{"compound": "HfTiO4", "space_group": "P2/c", "method": "DFT-r2SCAN", "magnetic moment [Bohr magnetons per atom]": 0.00}
{"compound": "SrMg2N2", "space_group": "P-3m1", "method": "diffusion Monte Carlo on cohesion (with LDA's fixed nodes, against r2SCAN)", "cohesive energy correction ΔE_coh from diffusion quantum Monte Carlo [eV/atom]": -0.07}
{"compound": "AuCuGe2", "space_group": "P-3m1", "method": "DFT-PBEsol", "mean atomic volume [A^3/atom]": 17.0}
{"compound": "Rh3Cu", "space_group": "P-6m2", "method": "DFT-PBEsol", "bulk elastic modulus [GPa]": 255}
{"compound": "K2V(CN2)2N", "space_group": "Cmm2", "method": "DFT-r2SCAN", "computed band gap [eV]": 1.04}
{"compound": "Na6Si2O7", "space_group": "P1", "method": "DFT-r2SCAN", "mean atomic volume [A^3/atom]": 13.7}
{"compound": "AlCoCu2", "space_group": "P4mm", "method": "EAM (force field)", "remark": "doubtful: it relaxed to a cell whose proportions differ from the given one's by over 8%; without LO-TO splitting", "highest-frequency Γ mode without LO–TO splitting [cm⁻¹]": 284}
{"compound": "CaRh3", "space_group": "R-3m", "method": "DFT-r2SCAN", "computed band gap [eV]": 0.00}
{"compound": "KBa3", "space_group": "Fm-3m", "method": "DFT (LDA)", "density of states within about 0.4 eV of the Fermi energy [states/eV per atom]": 1.554, "alloy formation energy referenced to the Im-3m phases of potassium and barium [meV per atom]": 125.2}
{"compound": "BiInSe3", "space_group": "R-3m", "method": "DFT-HSE06", "computed band gap [eV]": 0.28, "experiment": "BiInSe3 (alloy, R-3m): band gap 0.85 eV (film, optical)"}
{"compound": "MgTi4C2S", "space_group": "P-6m2", "method": "DFT-r2SCAN", "bulk resistivity at room temperature [μΩ cm]": 24.8}
{"compound": "HgI4", "space_group": "C2/c", "method": "r2SCAN+rVV10", "smallest principal plasma frequency ħω_p [eV]": 0.01, "solar absorption efficiency of a flat surface [%]": 56, "plasmonic figure of merit −ε′/ε″ at 633 nm": 0.00, "optical reflectivity at a wavelength of 633 nm [%]": 36, "visible light transmittance of a film 10 nm thick [%]": 84, "ΔR between polarizations at 633 nm [points]": 73}
{"compound": "VMnNi2Sb2", "space_group": "P-4m2", "system": "transition: Curie", "method": "PBE force theorem, Monte Carlo", "magnetic ordering temperature T_C (force theorem) [K]": 512}
{"compound": "CdTi(BO3)2", "space_group": "R-3", "system": "gap: G0W0", "method": "the Bethe-Salpeter equation (on r2SCAN's bands, from G0W0's gap)", "computed first bright exciton energy (based on the G0W0 gap) [eV]": 4.32}
{"compound": "CaSiF6", "space_group": "R-3", "method": "DFT-HSE06", "computed band gap [eV]": 10.15}
{"compound": "NaZn4Al", "space_group": "P-6m2", "method": "DFT-r2SCAN", "D_calc [g/cm³]": 5.04, "decomposition energy (negative if stable) [meV per atom]": 44, "cohesive energy per atom [eV/atom]": 1.79, "density of states at the Fermi level [per eV per atom]": 0.31}